Calculated properties

## AlGeSe (space group R-3m)
DFT-r2SCAN results
electron band mass: 0.52 m0

## C54 TiSi2 (space group Fddd), at 4 GPa
DFT-PBEsol results
λ_e-ph: 0.258
electronic MFP λ_e (T = 300 K): 13.39 nm

## Nd3GaO6 (space group Cmc2_1)
DFT-r2SCAN results
ε(0): 14.3

## Ir3Te4Se2 (space group P-1)
DFT-r2SCAN results
calculated density: 9.60 g/cm3
cohesive energy per atom: 4.28 eV atom⁻¹
DOS at E_F: 0.21 per eV per atom

## KLi2As (space group R-3m)
r²SCAN+rVV10 results
formation enthalpy: -0.71 eV atom⁻¹

## MgSiNSb (space group P3m1)
GW (G0W0 from PBE) results
calculated energy band gap: 0.80 eV

## calcite-type indium orthoborate, temperature: 300, bands: hse06, carriers: holes, doping: 19
AMSET (r²SCAN's bands fitted to HSE06's, with spin-orbit coupling) results
ratio of POP to total scattering rate for holes in the pristine crystal at T = 300 K: 94 %
intrinsic hole–polar-phonon scattering rate at 300 K: 213.8 per ps
σ (p = 10¹⁹ cm⁻³, 300 K, AMSET): 8 S/cm
p-type Seebeck coefficient S (10¹⁹ cm⁻³, 300 K, AMSET): 475 μV K⁻¹

## Li3Ni2N2 (space group Pmm2)
DFT-r2SCAN results
calculated density: 3.28 g/cm3
cohesive energy per atom: 3.70 eV atom⁻¹
DOS at E_F: 0.298 per eV per atom

## bromine(I) fluoride (space group Cmc2_1)
r²SCAN+rVV10 results
calculated density: 3.67 g/cm3
E_hull (compound itself excluded from the hull): 172 meV per atom
cohesive energy per atom: 1.65 eV atom⁻¹

## RuPdSi2 (space group P4/mmm)
DFT-PBE results
DOS within ~0.2 eV of E_F: 0.443 states/eV per atom
average Fermi velocity: 5.102 10⁵ m/s

## Si2O3(OH)2·2H2O (space group Pna2_1)
DD-r²SCANH results
DD-r2SCANH minimum direct gap minus fundamental gap: 0.00 eV

## WNbAlC (space group P-6m2)
DFT-PBE results
mean atomic volume: 13.9 A^3/atom

## ordered W0.25Mo0.75N (space group P-6m2)
WC results
calculated energy band gap: 0.00 eV

## La2MoO6 (space group Ccce)
DFT-HSE06 results
calculated energy band gap: 4.00 eV
measured: La2MoO6 (I-42m): band gap 3.65 eV (powder, absorption edge from reflection spectrum)

## antiperovskite Sr3NSb
HSE06@PBE results
calculated energy band gap: 1.15 eV
measured: band gap 1.15 eV (powder, diffuse reflectance)

## w-BN (space group P63mc), at 10 GPa
DFT-PBEsol results
θ_D from the mean sound velocity: 1938 K
measured: BN (w-BN (wurtzite), P63mc) at ambient pressure: Debye temperature 1460 K

## ordered NaI0.25Br0.75 (space group Pm-3m)
TPSS results
formation enthalpy: -1.59 eV atom⁻¹

## NiRhAl2 (space group P4/mmm)
DFT-PBE results
mean atomic volume: 13.0 A^3/atom

## CsPd2Br5 (space group C2/c)
r²SCAN+rVV10 results
calculated density: 5.13 g/cm3
E_hull (compound itself excluded from the hull): 79 meV per atom
cohesive energy per atom: 2.90 eV atom⁻¹

## cadmium(II) chloride (space group R-3m), uniaxially strained by +0.8% along [11-20]
PET-MAD-S 1.6+D3(BJ) (machine-learned potential) results
mean atomic volume: 24.8 A^3/atom
measured: unstrained CdCl2 (R-3m): volume 24.94 Å³/atom (diffraction)

## Sn2Mo3O8 (space group P3m1)
r²SCAN+rVV10 results
K_0: 47 GPa

## MgPtGe (space group F-43m)
DFT-PBE results
mean atomic volume: 19.0 A^3/atom

## BaAuInSb (space group Cmcm)
isotropic Eliashberg theory in PBEsol results
superconducting T_c within the isotropic approximation to Eliashberg theory: 2.1 K

## Li4ScOsO6 (space group C2/m)
DFT-r2SCAN results
maximum on-site magnetic moment: 1.35 μ_B
volume magnetization μ_0M: 0.00 T
energy change from FM to the most stable non-FM ordering: -31.1 meV per magnetic atom

## gallium monosulfide (space group R-3m)
r²SCAN+rVV10 results
calculated Kane energy parameter of the lowest vertical band-to-band transition: 2.44 eV

## Ca3SiN (space group Pm-3m)
PW91 results
DOS within ~0.2 eV of E_F: 0.756 states/eV per atom

## Ba2PtTe (space group Fm-3m)
r²SCAN+rVV10 results
ε(0): 50.5

## H-phase Ti2AlN, +1% equibiaxial strain in (0001), other strain components zero
DFT-PBEsol results
remark: doubtful
bulk resistivity at room temperature: 19.0 μΩ·cm
measured: unstrained Ti2AlN (P63/mmc): resistivity 34.3 μΩ cm (300 K, residual resistivity ratio 2.8)

## SrCuScS3 (space group Cmcm)
r²SCAN with independent particles and HSE06's gap, where absorption reaches 1 per μm results
remark: by direct transitions alone, 0.66 eV above the indirect gap
absorption onset (α = 1 μm⁻¹): 2.54 eV

## HfZr2O5Te (space group Pmmn)
DFT-HSE06 results
calculated energy band gap: 1.39 eV

## cubic BAs (space group F-43m)
DFT (LDA) results
mean atomic volume: 13.4 A^3/atom
measured: volume 13.63 Å³/atom (diffraction)

## Lu10Mn13C18 (space group I-43m), double counting: fixed, kelvin: 600
PBEsol+DMFT at 600 K with a fixed double counting results
share of the density of states projected onto magnetic ions at the poorer gap edge in dynamical mean-field theory (0 if there is no gap or a wide band sets it): 0.0 %
site-averaged persistent magnetic moment μ_Mn in DMFT: 0.6 μ_B